First-principles data

MgGa2Se4 (No. 111) by r2SCAN (remark: without LO-TO splitting) -> maximum zone-center phonon frequency (no LO-TO splitting) 298 cm-1
PbO2 (No. 12), +3% [010] uniaxial strain by PBEsol (remark: without LO-TO splitting) -> maximum zone-center phonon frequency (no LO-TO splitting) 605 cm-1 [experiment: unstrained PbO2 (P42/mnm): highest zone-centre phonon = 653 cm⁻¹ (Raman)]
SrBi2O4 (R-3m) by r²SCAN+rVV10 (remark: without LO-TO splitting) -> maximum zone-center phonon frequency (no LO-TO splitting) 696 cm-1
Zn3(AsO4)2 (P21/c) by HSE06 (remark: without LO-TO splitting) -> maximum zone-center phonon frequency (no LO-TO splitting) 924 cm-1
BaAg2Ga (No. 166) by PBEsol (remark: without LO-TO splitting) -> maximum zone-center phonon frequency (no LO-TO splitting) 170 cm-1
Sc2In2YN5 (No. 160) by HSE06 (remark: without LO-TO splitting) -> maximum zone-center phonon frequency (no LO-TO splitting) 638 cm-1
PbTi4O9 (No. 5), using the PbGe4O9 cell parameters by HSE06 (remark: without LO-TO splitting) -> maximum zone-center phonon frequency (no LO-TO splitting) 922 cm-1
Pd2AuAl (No. 123) by PBEsol (remark: without LO-TO splitting) -> maximum zone-center phonon frequency (no LO-TO splitting) 327 cm-1
rutile-type IrO2, uniaxially strained by +2% along [100], zero transverse strain by HSE06 (remark: without LO-TO splitting) -> maximum zone-center phonon frequency (no LO-TO splitting) 738 cm-1 [experiment: unstrained IrO2 (rutile, P42/mnm): highest zone-centre phonon = 752 cm⁻¹ (Raman scattering)]
V4AlMo3 (Fmmm) by HSE06 (remark: without LO-TO splitting) -> maximum zone-center phonon frequency (no LO-TO splitting) 421 cm-1
TaTiCoIn (No. 99) by PET-OMat-S (machine-learned potential) (remark: without LO-TO splitting) -> maximum zone-center phonon frequency (no LO-TO splitting) 231 cm-1
PbZn3Te4 (P-43m) by AM05+U (remark: without LO-TO splitting) -> maximum zone-center phonon frequency (no LO-TO splitting) 156 cm-1
Cr3MnAl2 (No. 99) by HSE06 (remark: without LO-TO splitting) -> maximum zone-center phonon frequency (no LO-TO splitting) 450 cm-1
NaS (No. 187) by PBEsol (remark: without LO-TO splitting) -> maximum zone-center phonon frequency (no LO-TO splitting) 429 cm-1 [experiment: NaS (P63/mmc): highest zone-centre phonon = 450 cm⁻¹ (powder, Raman)]
Ta6O (No. 12) by r2SCAN (remark: without LO-TO splitting) -> maximum zone-center phonon frequency (no LO-TO splitting) 645 cm-1
NbRe4 (No. 139) by PBEsol (remark: without LO-TO splitting) -> maximum zone-center phonon frequency (no LO-TO splitting) 220 cm-1